{"compound": "SrPd4SnAs2", "space_group": "P4/mmm", "method": "r²SCAN", "Sr 4d PDOS at EF (states/eV/Sr atom)": 0.23, "Pd 4d PDOS at EF (states/eV/Pd atom)": 0.30, "Sn 5s PDOS at EF (states/eV/Sn atom)": 0.054, "Sn 5p PDOS at EF (states/eV/Sn atom)": 0.54, "As 4s PDOS at EF (states/eV/As atom)": 0.053, "As 4p PDOS at EF (states/eV/As atom)": 0.34}
{"compound": "NiSnF6", "space_group": "R-3", "method": "r²SCAN+U", "direction-averaged coefficient of linear thermal expansion (CLTE) at 300 K [ppm/K]": 23.0, "mode-averaged Grüneisen parameter ⟨γ⟩ at T = 300 K": 0.62, "isochoric temperature derivative of pressure at 300 K [MPa/K]": 1.6, "ZPE-induced relative change in equilibrium volume [% of volume]": 1.31, "mean atomic volume Vat (T = 300 K) [A^3/atom]": 13.28, "ρ(300 K) [g/cm^3]": 4.55, "measured": "volume = 13.18 Å³/atom (diffraction)"}
{"compound": "Ca2Eu2P2O", "space_group": "I4/mmm", "method": "HSE", "calculated direct gap Eg^dir [eV]": 0.71}
{"compound": "KLa9Si6O26", "space_group": "P3", "method": "r²SCAN", "hull distance [meV atom⁻¹]": 0.0, "cohesive energy (E_coh) [eV atom⁻¹]": 6.81, "theoretical density [g/cm^3]": 5.24}
{"compound": "Ba2CuTaO6", "space_group": "Fm-3m", "system": "at 300 kelvin", "method": "r²SCAN", "κL [W/(m K)]": 7.6, "κL (isotopically pure) [W/(m K)]": 7.7, "phonon thermal conductivity for a grain size of 100 nm [W/(m K)]": 5.1, "thermal diffusivity of the lattice [mm²/s]": 2.9, "volumetric specific heat at constant volume [MJ/(m³ K)]": 2.61, "anharmonic phonon linewidth as a percentage of phonon frequency (weighted by heat capacity)": 1.7}
{"compound": "Ta2GeC", "space_group": "P63/mmc", "method": "MACE-MPA-0 (machine-learned potential)", "single-crystal elastic constant C44 [GPa]": 137.0, "Poisson's ratio νH in the Hill approximation": 0.300, "aggregate compressional wave velocity VP [km s⁻¹]": 5.305, "transverse wave speed cT in a polycrystalline solid [km s⁻¹]": 2.836, "Debye temperature from elastic wave velocities [K]": 390.3}
{"compound": "Y2Ge", "space_group": "P-62m", "method": "r²SCAN", "per-atom electron population of the occupied Y(4d) states": 2.0, "yttrium 4d band centre (filled states only, Fermi level at zero) [eV]": -1.75, "per-atom electron population of the occupied Ge(4s) states": 1.4, "germanium 4s band centre (filled states only, Fermi level at zero) [eV]": -8.41, "per-atom electron population of the occupied Ge(4p) states": 3.2, "germanium 4p band centre (filled states only, Fermi level at zero) [eV]": -2.22}
{"compound": "AgCd2InS4", "space_group": "I-42m", "method": "r²SCAN+rVV10", "In–S nearest-neighbor distance [Å]": 2.47, "Cd–S nearest-neighbor distance [Å]": 2.53, "Ag–S nearest-neighbor distance [Å]": 2.55}
{"compound": "AgSn2TeS3(01-15) slab", "space_group": "R-3m", "system": "terminated by half a layer of Sn, with 2 S beneath", "method": "r²SCAN+rVV10", "perpendicular relaxation of the outermost tin atoms away from the slab's central plane [Å]": -0.35}
{"compound": "Y3HgSe2", "space_group": "Immm", "method": "r²SCAN", "mean atomic volume [A^3/atom]": 25}
{"compound": "MgSnAsP", "space_group": "I212121", "method": "r²SCAN", "phonon thermal conductivity κph in the direction where it is highest, from the Boltzmann equation with r2SCAN at 300 K [W/(m K)]": 13.88}
{"compound": "CuBeSi", "space_group": "F-43m", "method": "r²SCAN", "shear elastic modulus [GPa]": 36, "elastic modulus (E) [GPa]": 97}
{"compound": "Ru4ZrGe3", "space_group": "Im-3m", "method": "GGA-PBEsol", "bulk modulus B0 [GPa]": 228}
{"compound": "Zr2AgIn5", "space_group": "Pbam", "method": "r²SCAN", "Zr 4d PDOS at EF (states/eV/Zr atom)": 0.62, "Ag 4d PDOS at EF (states/eV/Ag atom)": 0.039, "In 5s PDOS at EF (states/eV/In atom)": 0.044, "In 5p PDOS at EF (states/eV/In atom)": 0.15}
{"compound": "ordered MgGeSb0.5As1.5", "space_group": "C2", "method": "GGA-PBEsol", "E_form [eV atom⁻¹]": -0.2}
{"compound": "Mn2Co2NiIrAl2", "space_group": "P-4m2", "method": "r²SCAN", "stiffness coefficient c11 [GPa]": 367, "stiffness coefficient c12 [GPa]": 58.4, "stiffness coefficient c13 [GPa]": 147, "stiffness coefficient c33 [GPa]": 284, "stiffness coefficient c44 [GPa]": 151, "stiffness coefficient c66 [GPa]": 65.6}
{"compound": "SrZnNiF6(10-12) slab", "space_group": "P-31c", "system": "terminated by 2 F, with 2 F and ZnNi beneath, from the bulk band edges", "method": "r²SCAN+U", "surface EA [eV]": 2.5}
{"compound": "Mn2Pt9Sb", "space_group": "P4/mmm", "system": "121Sb Mössbauer spectrum", "method": "r²SCAN", "chemical isomer shift of antimony with respect to InSb [mm/s]": 0.10, "Sb quadrupole coupling constant [mm/s]": -2.05, "principal EFG component Vzz at the Sb site [×10²¹ V/m²]": 4.68, "electric field gradient asymmetry η at the antimony nucleus": 0.00}
{"compound": "Ni4AgAl5", "space_group": "P4/mmm", "method": "r²SCAN", "mean atomic volume [A^3/atom]": 13}
{"compound": "amorphous Si90Ba10 oxynitride with 55% N", "method": "r²SCAN+rVV10", "remark": "a learned potential made the glass; this method failed its lab check; its conductivities tend to be low", "Allen-Feldman thermal conductivity at 300 K [W/(m K)]": 0.986, "thermal diffusivity (300 K) [mm²/s]": 0.525}
{"compound": "SrV2F12", "space_group": "P-4m2", "system": "electrons", "method": "r²SCAN with spin–orbit coupling", "remark": "The electrons are so heavy that they may hop rather than move in bands, which the calculation assumes", "peak thermoelectric power factor per relaxation time at 300 K [×10¹⁰ W/(m K² s)]": 8.5, "peak thermoelectric power factor per relaxation time at 600 K [×10¹⁰ W/(m K² s)]": 10, "peak thermoelectric power factor per relaxation time at 900 K [×10¹⁰ W/(m K² s)]": 8.4}
{"compound": "CaCl2·4H2O", "space_group": "P21/c", "method": "r²SCAN+rVV10", "per-atom electron population of the occupied O(2p) states": 5.1, "DOS-weighted average of E − E_VBM over occupied O 2p states [eV]": -3.20, "per-atom electron population of the occupied H(1s) states": 0.4, "DOS-weighted average of E − E_VBM over occupied H 1s states [eV]": -6.05, "per-atom electron population of the occupied Cl(3p) states": 5.7, "DOS-weighted average of E − E_VBM over occupied Cl 3p states [eV]": -0.48}
{"compound": "ScW2Fe9", "space_group": "R-3m", "method": "r²SCAN", "principal EFG component Vzz at the Sc site [×10²¹ V/m²]": 2.97, "electric field gradient asymmetry η at the scandium nucleus": 0.00, "Sc quadrupolar coupling magnitude [MHz]": 15.8, "maximum scandium nuclear quadrupole resonance (NQR) frequency [MHz]": 3.39, "principal EFG component Vzz at the W site [×10²¹ V/m²]": 13.0, "electric field gradient asymmetry η at the tungsten nucleus": 0.00}
{"compound": "NbW", "space_group": "Cmmm", "method": "r²SCAN", "DOS within ~0.2 eV of EF [states/eV per atom]": 0.676, "mean carrier speed at the Fermi energy [10⁵ m/s]": 7.080, "intraband plasma frequency ωp (isotropic average) [eV]": 8.043, "direction-averaged ρλ [10⁻¹⁶ Ω m²]": 6.868}
{"compound": "CaMg4Rh", "space_group": "Pmma", "method": "r²SCAN", "mean atomic volume [A^3/atom]": 23}
{"compound": "AlScIn2N4", "space_group": "C2/m", "method": "GGA-PBEsol", "directional harmonic mean hole mass ⟨1/mh*⟩⁻¹ [m_e]": 0.480, "Voigt–Reuss–Hill shear modulus [GPa]": 118.4, "Young's modulus E in the Hill approximation [GPa]": 296.6, "Poisson's ratio νH in the Hill approximation": 0.253, "aggregate compressional wave velocity VP [km s⁻¹]": 7.341}
{"compound": "Ba2MnSi2O7Cl", "space_group": "P4bm", "method": "r²SCAN+U shifted to the HSE06 gap", "long-wavelength index of refraction": 1.77, "optical permittivity ε_opt": 3.15, "refractive index n (λ = 589 nm)": 1.80, "birefringence Δn at long wavelengths": 0.038, "Δn(589 nm)": 0.045, "Abbe's number": 41}
{"compound": "glassy HfSiOxNy (Hf:Si = 57:43, O:N = 88:12)", "method": "r²SCAN+rVV10", "remark": "a learned potential made the glass", "average BEC of Hf [e]": 4.72, "average BEC of N [e]": -2.50, "average BEC of O [e]": -2.18, "average BEC of Si [e]": 3.47}
{"compound": "Ag4Br5F2", "space_group": "C2/m", "method": "r²SCAN+rVV10", "principal EFG component Vzz at the F site [×10²¹ V/m²]": 3.59, "electric field gradient asymmetry η at the fluorine nucleus": 0.32}
{"compound": "C3H8MgN2O6", "space_group": "P212121", "method": "r²SCAN+rVV10", "hull distance [meV atom⁻¹]": 172, "cohesive energy (E_coh) [eV atom⁻¹]": 4.47, "theoretical density [g/cm^3]": 1.62}
{"compound": "LaV6Sn6", "space_group": "P6/mmm", "method": "r²SCAN", "remark": "metallic, and in good metals electrons carry most of the heat", "Pugh ratio (K/G)": 1.18, "speed of longitudinal sound waves [km s⁻¹]": 4.79, "transverse acoustic velocity [km s⁻¹]": 3.02, "Debye sound velocity vD [km s⁻¹]": 3.33, "Debye temperature TD [K]": 365, "κph,min [W/(m K)]": 0.82}
{"compound": "PtZn", "space_group": "P4/nmm", "method": "optB88-vdW", "mean atomic volume [A^3/atom]": 15, "measured": "PtZn (P4/mmm): volume = 14.40 Å³/atom (diffraction)"}